According to r2SCAN, B2 InY (Pm-3m) has a volume per atom of 26.4 A^3/atom. Experiment gives it a volume of 27.65 Å³/atom (diffraction). At the r2SCAN+rVV10 level, rhombohedral Sb2PoSe2 (R3m) shows a volume per atom of 29.4 A^3/atom. According to r2SCAN+rVV10, trigonal RbNi2Te3 (P-3m1) has a volume per atom of 28.6 A^3/atom. At the LDA level, tetragonal Al3ZnIn2 (P4/mmm) shows a volume per atom of 18.6 A^3/atom.